Simulation summary

We ran PBEsol on C2 Mo1 W1 in P63/mmc, No. 194 and found that its phonon resistivity ρph perpendicular to c at T = 300 K is 33.32 μΩ·cm, its phonon-limited resistivity along the c axis at 300 K is 28.09 μΩ·cm, its dimensionless electron–phonon coupling λel-ph is 0.374 and its electron mean free path (EMFP) at 300 K is 6.846 nm.
Experiment gives Ni1 Pt1 Si1 (P-62m) a resistivity of 273 μΩ cm (polycrystal, 300 K, four-probe). When Ni1 Pt1 Si1 in P3m1, No. 156 is calculated with r2SCAN, the phonon resistivity ρph perpendicular to c at T = 300 K is 10.13 μΩ·cm, the phonon-limited resistivity along the c axis at 300 K is 11.57 μΩ·cm, the dimensionless electron–phonon coupling λel-ph is 0.240 and the electron mean free path (EMFP) at 300 K is 12.52 nm.